orthorhombic CaTa$_2$O$_6$ [Pnma]; r2SCAN; field gradient Vzz (Ca): 1.87 ×10²¹ V/m²; field gradient's asymmetry (Ca): 0.20; quadrupole coupling size (Ca): 1.85 MHz; highest NQR line (Ca): 0.394 MHz; field gradient Vzz (Ta): 9.96 ×10²¹ V/m²; field gradient's asymmetry (Ta): 0.93
cubic CaS(100) on an orthorhombic Ta$_3$N$_5$(001) substrate; r²SCAN+rVV10; work of separation: 1.00 J/m²; shortest distance across: 2.42 Å; interface dipole: -0.29 eV
MgTe$_{0.75}$Se$_{0.25}$ [P6$_3$mc], random substitutional alloy; r²SCAN+rVV10; formation energy: -1.12 eV per atom
monoclinic Pb$_3$O$_4$ [P2$_1$/c]; rVV10; volume: 19.0 Å³ per atom; vs expt.: Pb3O4 (Pbam): volume 18.21 Å³/atom (240 K, diffraction)
SnSTe [I212121]; r2SCAN; lattice constant a: 6.063 Å; lattice constant b: 6.606 Å; lattice constant c: 10.54 Å; density: 4.379 g/cm³; mean distance to the nearest neighbour: 2.540 Å
wurtzite AlN, complex of a N vacancy and a Ca-on-Al substitution; r2SCAN (remark: at or just beyond a band edge in HSE06); transition level above valence band (-2/-3): 5.31 eV
RuAl2 [Fddd]; r2SCAN; bulk modulus: 186 GPa
hexagonal Hf$_6$PtSn$_2$ [P$\bar{6}$2m]; r2SCAN; absorption of a small sphere in water (400 to 700 nm): 15 μm²/μm³; absorption of a small sphere in water (700 to 1350 nm): 4.9 μm²/μm³
Sr3Au4Zn2Al2 [P-3m1]; r2SCAN; field gradient Vzz (Zn): 8.28 ×10²¹ V/m²; field gradient's asymmetry (Zn): 0.00; quadrupole coupling size (Zn): 24.4 MHz; highest NQR line (Zn): 7.33 MHz
hexagonal TiCuSn [P6$_3$mc]; r2SCAN; rms displacement at 298 K (Ti, c): 0.080 Å; rms displacement at 298 K (Ti, perpendicular to c): 0.078 Å; rms displacement at 298 K (Cu, c): 0.132 Å; rms displacement at 298 K (Cu, perpendicular to c): 0.085 Å; rms displacement at 298 K (Sn, c): 0.091 Å; rms displacement at 298 K (Sn, perpendicular to c): 0.074 Å
monoclinic SiAs; r²SCAN+rVV10; hole mass (along a): 0.32 m_e; hole mass (along b): 0.83 m_e; hole mass (normal to the ab plane): 8.7 m_e
trigonal TlCaAsCl$_6$ [P312]; r²SCAN+rVV10; mean Bader basin volume (Tl): 32.5 Å³; mean Bader basin volume (Ca): 13.2 Å³; mean Bader basin volume (As): 14.0 Å³; mean Bader basin volume (Cl): 33.5 Å³
orthorhombic MgGeN$_2$(100)/monoclinic HgCdO$_2$(100); r²SCAN+rVV10 with HSE06 band edges; valence offset (film less substrate): 0.39 eV; conduction offset (film less substrate): 2.70 eV
ZrTiGa2 [Pmmm]; r2SCAN; plasma frequency: 4.20 eV; rms Fermi velocity: 4.44 ×10⁵ m/s; resistivity times mean free path: 14.1 ×10⁻¹⁶ Ω m²; lowest plasma frequency: 3.65 eV; highest plasma frequency: 4.66 eV; resistivity times mean free path along best axis: 10.8 ×10⁻¹⁶ Ω m²
TiPd2CuAu [P21/m]; r2SCAN; wavelength (dip in reflectance): 520 nm; reflectance (dip in reflectance): 55 %
GeSiN2O [Cc], (010) surface, 5.6 Å film; HSE06; surface electron affinity: 3.67 eV
enargite-type Cu$_3$PS$_4$, ε$_{biax}$ = -1.5% in the (010) plane; r²SCAN+D3(BJ); energy relative to the unstrained cell: 3.803 meV/atom; mean in-plane stress, positive in tension: -2.438 GPa
Ga2Al4PNAs4 [Cm], +3% shear strain between [001] and [010]; PBEsol; energy relative to the unstrained cell: 2.798 meV/atom; shear stress: 1.503 GPa
delta′-LiAl$_3$ [Pm$\bar{3}$m], (100) surface, top layer 2 Al, then LiAl; r2SCAN; work function: 4.45 eV
orthorhombic CoAl$_2$BO$_6$ [Pnma], ISPIN = 1; r²SCAN+U; volume: 8.3 Å³ per atom
orthorhombic Hf$_2$ZnAl [Amm2]; r2SCAN; mean Bader basin volume (Hf): 17.7 Å³; mean Bader basin volume (Zn): 21.0 Å³; mean Bader basin volume (Al): 17.6 Å³
CaYAgTe2S [Cmcm]; r²SCAN+rVV10 shifted to the HSE06 gap; refractive index at long wavelengths: 2.86; electronic permittivity: 8.16; refractive index at 589 nm: 3.36; birefringence at long wavelengths: 0.179; birefringence at 589 nm: 0.453; onset of direct absorption at 1 per μm: 2.04 eV
tetragonal Hf$_2$TaCN$_2$ [I4mm]; PBEsol; density of states within about 0.2 eV of the Fermi level: 0.264 states/eV per atom; Drude plasma energy (mean over directions): 6.946 eV; Drude plasma energy (in the basal plane): 8.041 eV; Drude plasma energy (along c): 3.925 eV; resistivity times mean free path, ρλ (mean over directions): 9.113 10⁻¹⁶ Ω m²; resistivity times mean free path, ρλ (in the basal plane): 7.041 10⁻¹⁶ Ω m²
orthorhombic Fe$_4$NiAl$_5$ [Pmmm]; r2SCAN; magnetic moment: 0.00 μB per atom
monoclinic Li$_2$B$_2$O$_4$(OH)$_4$ [P2$_1$/c]; r²SCAN+rVV10; energy above hull: 97 meV/atom; cohesive energy: 4.62 eV/atom; density: 2.09 g/cm³; vs expt.: density 1.97 g/cm³ (measured density)
MgAgAs-type ErPdSb; OFR2; formation energy: -1.19 eV per atom
Cu2CrCl6 [R3]; r²SCAN+D3(BJ); density: 3.418 g/cm³; mean distance to the nearest neighbour: 2.212 Å; lattice constant a: 6.164 Å; lattice constant c: 17.35 Å; mean distance from the Cr site to its 6 nearest neighbours: 2.353 Å
monoclinic Tl$_2$Y$_2$ZrSe$_6$ [C2/m]; r²SCAN+rVV10; distance to the next valence band: 0.56 eV
orthorhombic CuZrSnS$_4$ [Imma]; r2SCAN; interband ε2 (3 eV): 6.7; interband ε2 (5 eV): 8.8
tetragonal ordered AlSb$_{0.5}$As$_{0.5}$ [I$\bar{4}$2d]; an independent-particle absorption spectrum (r²SCAN+rVV10, shifted to HSE06's gap); limiting solar efficiency of a film 30 nm thick: 2.42 %; calculated height of the onset of absorption above the band gap: 0.81 eV; birefringence at 589 nm: 0.004; refractive index at 589 nm: 3.39
cubic MnRh$_2$S$_4$ [Fd$\bar{3}$m], temperature: 600 K; r2SCAN; lattice thermal conductivity: 13 W/(m K); isotopically pure lattice thermal conductivity: 13 W/(m K); lattice thermal conductivity in 100 nm grains: 6.4 W/(m K); lattice thermal diffusivity: 5.8 mm²/s; isochoric heat capacity: 2.24 MJ/(m³ K); heat capacity weighted anharmonic linewidth percent of frequency: 1.2
monoclinic Ti$_3$BiTe [P2$_1$/m]; r²SCAN, with independent particles; film's extinction coefficient k at 365 nm: 2.14; film's refractive index n at 365 nm: 2.60